Computed values

K3MoO3(PO4) (C2/m) by DFT-r2SCAN → electron density of states mass 8.4 m_e, effective density of conduction states at 300 K 6.1e+20 per cm³, distance to the next conduction band 0.01 eV, hole mass 28 m_e, hole density of states mass 15 m_e, effective density of valence states at 300 K 1.5e+21 per cm³
Ga2Se2S (Imm2) by r2SCAN+rVV10 shifted to the HSE06 gap → calculated onset above band gap 0.25 eV, onset of direct absorption at 10 per μm 3.79 eV, direct absorption at 589 nm 0.00 per μm, efficiency of an ideal solar cell 0.5 μm thick by direct absorption 9.0 %
ordered Mg0.5Hg0.5O (R-3m), hole self-trapping by DFT-r2SCAN (remark: no self-trapped carrier was found) → trapping energy 0.00 eV
Cu2ZrSeS2 (C2/m), mobile holes (h⁺) by r2SCAN+SOC (remark: The undoped crystal's own electrons and holes change the coefficient by 10 μV/K or more up to 10¹⁸ per cm³ at 600 K and up to 10¹⁹ at 900 K, and the second set's often at heavier doping and lower temperature too. Those values hang on the gap, and on giving electrons and holes the same relaxation time. r2SCAN usually makes a gap too narrow. HSE06 gives these bands a gap of 1.23 eV) → Seebeck coefficient at 900 K (doping 1e+19 per cm³) 413 μV/K, Seebeck coefficient at 900 K (doping 1e+20 per cm³) 303 μV/K, Seebeck coefficient at 900 K (doping 1e+21 per cm³) 153 μV/K
Ca3AuZn2 (P4/mmm) by DFT-r2SCAN → wavelength (dip in reflectance) 530 nm, reflectance (dip in reflectance) 41 %
MnAl2O4 spinel (Fd-3m) by vdW-DF-cx → bulk modulus 189 GPa [observed: bulk modulus = 200 GPa (single crystal, Brillouin scattering)]
Li4MnFeO6 (C2) by r2SCAN+U shifted to the HSE06 gap → calculated onset above band gap 0.22 eV, onset of direct absorption at 10 per μm 2.02 eV, efficiency of an ideal solar cell 0.5 μm thick by direct absorption 12.2 %
V3Mn4Ga (P4/mmm) by DFT-r2SCAN → largest atomic moment 2.96 μB, magnetisation 0.45 T, size of the spin polarisation at Fermi level 56 %
TaZr4TiN6 (P4mm) by PET-OMat-S (machine-learned potential) → lowest optical phonon at the zone centre (negative if imaginary) 73.00 cm⁻¹
ScAlO3 perovskite (Pnma), Sc 2p3/2 photoelectron line by DFT-HSE06 → binding energy from the valence band top 398.13 eV
InAl2Sb3 (Cc), Mg_Al, site 4a at 0.0 0.25 0.5, in the growth that favours it most by r2SCAN+rVV10 with HSE06 band edges → formation energy with Fermi level in mid gap 0.11 eV
Rb3CuI2 (Immm), on the lattice of Rb3AuI2 by HSE03 → calculated smallest direct gap 2.562 eV